Calculated properties

Crystal, Space group, System, Functional, Remark, Result, experimental value
"MoSe2, doped with 10^19.6 cm⁻³ Nb, grown at 440 °C with anion share 0", -, -, r2SCAN, "in holes, at the solubility limit", log10 of the doping limit per cm³ 19.57, -
rhombohedral ScTiN2, R-3m, -, r2SCAN, -, energy of formation -2.04 eV/atom, -
tetragonal AgIn5Se8, P-42m, -, r2SCAN, -, bulk modulus 30 GPa, -
NiCu2Al, F-43m, -, PBE, -, volume 12.1 Å³/atom, -
orthorhombic Pd3S, Cmcm, -, r2SCAN+rVV10, -, net moment 0.00 μB/atom, -
orthorhombic SrAg2In, Pmma, -, PBEsol with the coupling to phonons, -, Sommerfeld coefficient γ 6.04 mJ/(mol K²), -
rhombohedral KNi3TlS2, R-3m, -, r2SCAN, the magnetic order is undecided, net moment 0.01 μB/atom, -
orthorhombic In4TeSeS2, Fmm2, -, PBEsol, -, calculated band gap 0.00 eV, -
cubic Cs2NaRhF6, Fm-3m, -, r2SCAN+rVV10, -, "highest vibration at Γ, without the longitudinal shift 518 cm⁻¹; frequency of the strongest Raman line 218 cm⁻¹; scattering efficiency of the strongest Raman line above 50 cm⁻¹ 60.8 10⁻⁹ per cm and steradian; scattering efficiency of all the Raman lines above 50 cm⁻¹, longitudinal ones aside 124.1 10⁻⁹ per cm and steradian; share of the strongest Raman line in the area of all above 50 cm⁻¹, longitudinal ones aside 49 %", -
K2TaNbO6, R3m, -3% biaxial strain in the (11-20) plane, PBE0@PBE, -, calculated smallest direct gap 4.605 eV, -
cubic AlSb, F-43m, -, PBEsol, -, shear modulus (Hill average) 28.80 GPa; Young's modulus (Hill average) 73.34 GPa; elastic constant C11 80.58 GPa; elastic constant C12 40.62 GPa; elastic constant C44 36.80 GPa; Poisson's ratio (Hill average) 0.273, "shear modulus 31.1 GPa (zincblende, isotropic polycrystal average), Young's modulus 79.4 GPa (zincblende, isotropic polycrystal average), C11 89.39 GPa (sphalerite, 300 K, ultrasonic wave propagation), C12 44.2 GPa (ZnS type, single crystal, adiabatic), C44 40.8 GPa, Poisson's ratio 0.26 (polycrystal, 298 K)"
trigonal PdRh2TiTe6, P-31c, -, r2SCAN, -, largest atomic moment 0.64 μB; magnetisation 0.05 T; size of the spin polarisation at Fermi level 14 %; lead of parallel spins over the best other order 8 meV per magnetic atom, -
cubic LiPtH3, Pm-3m, -, PBEsol, -, density 7.92 g/cm³; states at Fermi level 0.11 per eV per atom, -
monoclinic CsGaHP3O10, P2/c, -, r2SCAN, -, calculated least direct gap 5.86 eV, -
wurtzite AlN, P63mc, -1.5% uniaxial strain along [1-100], PBEsol, -, lowest optical phonon at the zone centre (negative if imaginary) 230.8 cm⁻¹; mean lattice thermal conductivity at 300 K 321.0 W/(m K); lattice thermal conductivity across the c axis at 300 K 334.1 W/(m K); lattice thermal conductivity along the c axis at 300 K 294.6 W/(m K); mean lattice thermal conductivity at 300 K with a single isotope of each element 321.4 W/(m K), "unstrained AlN (P63mc): thermal conductivity 285 W/(m K) (300 K), thermal conductivity 180 W/(m K) (substrate ceramic); unstrained AlN (wurtzite, P63mc): thermal conductivity 180 W/(m K) (ceramic)"
rhombohedral Sn3SiGeC3, R3m, "(11-20) slab, slab thickness = 3.6 Å", PBE, -, surface electron affinity 4.28 eV, -